## ZrHf₂Cu₆As₆ [P3̄1m]
hybrid DFT (HSE06) results
DOS near EF (about ±0.4 eV): 0.115 states/eV per atom

## Ca2Rh3Mg [R-3m]
rVV10 results
DOS near EF (about ±0.2 eV): 0.830 states/eV per atom

## C₂H₁₀Co₂F₄N₂O₆P₂ [C2/c]
r2SCAN+rVV10 results
average volume per atom: 9.6 Å^3/atom
lab value: volume = 9.87 Å³/atom (100 K, diffraction)

## Ge/Si0.5625Ge0.3125Sn0.125 on Ge(001)
HSE06+SOC results
valence band offset Ev(Ge) − Ev(Si₀.₅₆₂₅Ge₀.₃₁₂₅Sn₀.₁₂₅): 0.283 eV
calculated band gap Eg of Ge: 0.716 eV
calculated band gap Eg of Si₀.₅₆₂₅Ge₀.₃₁₂₅Sn₀.₁₂₅: 0.767 eV

## Ca2Pd3As [R-3m]
r2SCAN+rVV10 results
DOS near EF (about ±0.2 eV): 0.423 states/eV per atom

## Al4GaP3Se3 [Pmm2]
DFT (r2SCAN) results
average volume per atom: 22.5 Å^3/atom

## GaNb₂C [R3m]
DFT (PBEsol) results
average volume per atom: 14.1 Å^3/atom

## SnZrSr₂O₆ [Fm3̄m]
DFT (r2SCAN) results
energy above hull (E_hull): 33 meV atom⁻¹
cohesive energy of the solid: 5.98 eV atom⁻¹
ρ: 5.79 g/cm^3
energy of formation including the spin-orbit interaction: -3.017 eV atom⁻¹

## SnGaTi₄ [P6̄m2]
DFT (r2SCAN) results
remark: metallic, and in good metals electrons carry most of the heat
K/G: 1.72
longitudinal sound velocity: 5.89 km s⁻¹
shear wave velocity: 3.37 km s⁻¹
average elastic wave velocity vm: 3.74 km s⁻¹
Debye temperature TD: 432 K
κ_min: 1.1 W/mK

## Pd₄Sr₂P₃Sb [P4̄m2], neutral interstitial hydrogen, 30-atom supercell
r2SCAN+SOC results
DOS near EF (about ±0.4 eV): 0.429 states/eV per atom

## CuMo₄Nb₃ [I4/mmm]
MS-B86bl results
DOS near EF (about ±0.2 eV): 0.904 states/eV per atom

## ZrNiF₆ [R3̄]
r2SCAN+U and HSE06 results
static dielectric constant κ: 5.7

## RhWNb₆ [I4/mmm], (100)-oriented surface, 11.4 Å slab
hybrid DFT (HSE06) results
DOS near EF (about ±0.2 eV): 0.790 states/eV per atom

## A15 AlNb₃
HISS results
DOS near EF (about ±0.4 eV): 1.004 states/eV per atom

## vertical GaTe/SnS₂ heterostructure of monolayers
r2SCAN+rVV10 results
E_bind: 11.91 meV/Å²
vdW gap width: 3.678 angstrom
interface dipole (ID): -0.053 eV

## C₁₉H₁₂O₂S₂ [C2/c]
r2SCAN+rVV10 results
energy above hull (E_hull): 201 meV atom⁻¹
cohesive energy of the solid: 5.38 eV atom⁻¹
ρ: 1.59 g/cm^3

## Ba₄NaSb₃O₁₂ [Im3̄m], missing oxygen atom, 12d site (0.25, 0, 0.5), growth conditions most favorable to the defect
r2SCAN with HSE06 band edges results
defect formation energy at the valence band maximum (q = +2): -3.63 eV

## SnSrS₃ [R3̄]
r2SCAN+rVV10 shifted to the HSE06 gap results
refractive index n (λ → ∞): 2.41
ion-clamped dielectric constant: 5.78
refractive index at a wavelength of 589 nm: 2.58
long-wavelength birefringence: 0.075
refractive-index anisotropy at 589 nm: 0.112
Abbe number (νd): 8.9

## NH₄H₂PO₃ [P2₁/c]
r2SCAN+SOC results
magnitude of the valence-band spin splitting: 0.00 meV
valence-band spin-splitting coefficient α: 0.00 eV Å
magnitude of the conduction-band spin splitting: 0.00 meV
CB spin-splitting coefficient α: 0.00 eV Å

## AlAu₃Mg₂ [Cmmm]
DFT (r2SCAN) results
bulk modulus K: 103 GPa

## Sc5RuAu4 [P4/mmm], (110) surface, 9.3 Å film
DFT (r2SCAN) results
DOS near EF (about ±0.2 eV): 0.716 states/eV per atom

## ordered K₀.₄Li₀.₆I [C2/m]
DFT (LDA) results
remark: doubtful: this method may have relaxed the cell to another structure than the given one
average volume per atom: 30.7 Å^3/atom

## Sc₄BiN₃ [P6₃/mmc]
DFT (r2SCAN) results
real dielectric function ε1(633 nm): -4.5
dielectric loss factor ε″ at 633 nm wavelength: 5.8

## BaSnOS [Pbcm]
r2SCAN+rVV10 shifted to the HSE06 gap results
E_onset (direct absorption, α = 1/μm): 3.59 eV
calculated onset–gap separation (E_onset − E_gap): 0.19 eV
E_onset (direct absorption, α = 10/μm): 3.68 eV
direct-transition absorption coefficient α(589 nm): 0.00 per μm
η_max of an ideal 0.5 μm thick solar cell (direct transitions only): 1.0 %